Simulation summary

hybrid DFT (HSE06) gives cryolite (sodium aluminum fluoride) a theoretical band gap Eg of 9.18 eV.
r2SCAN+U+rVV10 gives triclinic VO(SO4)·6H2O (P-1) a magnitude of CQ(S) of 1.51 MHz and a S NQR frequency ν_NQR (highest line) of 0.758 MHz.
DFT (LDA) gives L21 MnNi2Sb a mean atomic volume of 13.0 Å3/atom. When it is measured, the volume is 13.50 Å³/atom (diffraction).
hybrid DFT (HSE06) predicts that tetragonal Mo2Al3 (I4/mmm) (at 1.5 GPa) has a theoretical band gap Eg of 0.00 eV.
DFT (r2SCAN) predicts that tetragonal BaSr2In3 (P4/mmm) has a density of states at the Fermi level of 0.60 per eV per atom.
DFT (r2SCAN) predicts that AgBiCr2O8 (P-3m1) has an electron effective mass mn* (density of states) of 4.2 m_e, an effective density of states at the conduction band edge at 300 K of 2.2e+20 per cm³, an energy difference between the first and second conduction bands of 0.12 eV, an effective mass (holes) of 14 m_e, a hole DOS effective mass of 18 m_e and a VB effective density of states at 300 K of 2e+21 per cm³.
DFT (PBEsol) predicts that orthorhombic CdHg2Zn3S6 (Pmm2) has a formation energy from the elements of -0.57 eV atom⁻¹.
r2SCAN shifted to the HSE06 gap predicts that cubic NaLiTlSb (F-43m) has an optical absorption coefficient for vertical transitions at a wavelength of 589 nm of 120 per μm and a theoretical maximum power conversion efficiency of a 0.5 μm thick solar cell from direct absorption of 21.2 %.
r2SCAN with HSE06 band edges gives a P interstitial (P_i) in rhombohedral KZn4P3 (R-3m) (in the growth that favours it most) (remark: further charges may be stable) an E_form at the VBM (q = 0) of 1.32 eV and an E_form at the VBM (q = -1) of 1.33 eV.
DFT (r2SCAN) predicts that orthorhombic KHSi2O5 (Pnma) has a magnitude of CQ(H) of 0.027 MHz, a H NQR frequency ν_NQR (highest line) of 0.023 MHz, an electric field gradient Vzz at Si of -2.67 ×10²¹ V/m² and an electric field gradient asymmetry η at the silicon nucleus of 0.04.
PET-OMAD-S (machine-learned potential) gives PtCuSn6 (R-3) a GH of 16.41 GPa, a VRH Young's modulus of 45.52 GPa, an elastic stiffness coefficient c11 of 93.84 GPa, an elastic stiffness coefficient c12 of 65.38 GPa, an elastic stiffness coefficient c13 of 54.39 GPa and an elastic stiffness coefficient c33 of 75.70 GPa.
DFT (r2SCAN) predicts that orthorhombic CaMgPtIn (Cmc21) has a resistivity × MFP, worst axis of 40.2 ×10⁻¹⁶ Ω m².